First-principles data

When RhPt₂ (space group P3̄m1, No. 164) is calculated with r2SCAN, the E_above_hull is 17 meV per atom, the cohesive energy is 5.61 eV atom⁻¹, the DOS at the Fermi level is 1.17 per eV per atom, the band value of the electronic specific heat coefficient is 8.25 mJ/(mol K²), the ρ is 18.31 g/cm³ and the formation energy with SOC is -0.012 eV atom⁻¹.
We ran r2SCAN on Ba₂Cu₃O₅ (space group Cmmm, No. 65) and found that its 50 K vibrational entropy is 21 J/(mol K), its 100 K vibrational entropy is 75 J/(mol K), its 200 K vibrational entropy is 179 J/(mol K), its 298 K vibrational entropy is 259 J/(mol K), its 600 K vibrational entropy is 419 J/(mol K) and its 1000 K vibrational entropy is 543 J/(mol K).
We ran r2SCAN on Ca2CoGa6 (space group P-3m1) and found that its E_above_hull is 111 meV per atom, its cohesive energy is 3.24 eV atom⁻¹, its DOS at the Fermi level is 0.42 per eV per atom, its band value of the electronic specific heat coefficient is 8.82 mJ/(mol K²) and its ρ is 5.64 g/cm³.
We ran r2SCAN+rVV10 on La₈Bi₃AsTe₄ (space group R3̄m, No. 166) and found that its E_above_hull is 16 meV per atom, its cohesive energy is 5.07 eV atom⁻¹, its DOS at the Fermi level is 0.47 per eV per atom, its band value of the electronic specific heat coefficient is 17.6 mJ/(mol K²), its ρ is 7.05 g/cm³ and its formation energy with SOC is -1.651 eV atom⁻¹.
We ran r2SCAN on Pd₂Pt₆B (space group Fm3̄m, No. 225) and found that its E_above_hull is 29 meV per atom, its cohesive energy is 5.49 eV atom⁻¹, its DOS at the Fermi level is 1.21 per eV per atom, its band value of the electronic specific heat coefficient is 25.65 mJ/(mol K²), its ρ is 17.65 g/cm³ and its formation energy with SOC is -0.095 eV atom⁻¹.
When Ti₃SiN₂ (space group P6₃/mmc, No. 194) is calculated with r2SCAN, harmonic, the ratio of the frequencies just above and just below the lowest phonon gap in r2SCAN (1 for a gapless spectrum) is 1.03, the E_ZPE (r2SCAN) is 67.2 meV per atom and the r2SCAN phonon entropy S_ph(298 K) is 102.6 J/(mol K).
We ran PBEsol+DMFT on delafossite PdCoO2 (space group R-3m) and found that its Sommerfeld constant is 1.236 mJ/(mol K²). In experiments on PdCoO2 (R-3m), the Sommerfeld coefficient is 1.28 mJ/(mol K²).
We ran PBEsol+DMFT on TiIr2RhAl4 (space group R-3m) (remark: not the ground state) and found that its Sommerfeld constant is 21.888 mJ/(mol K²).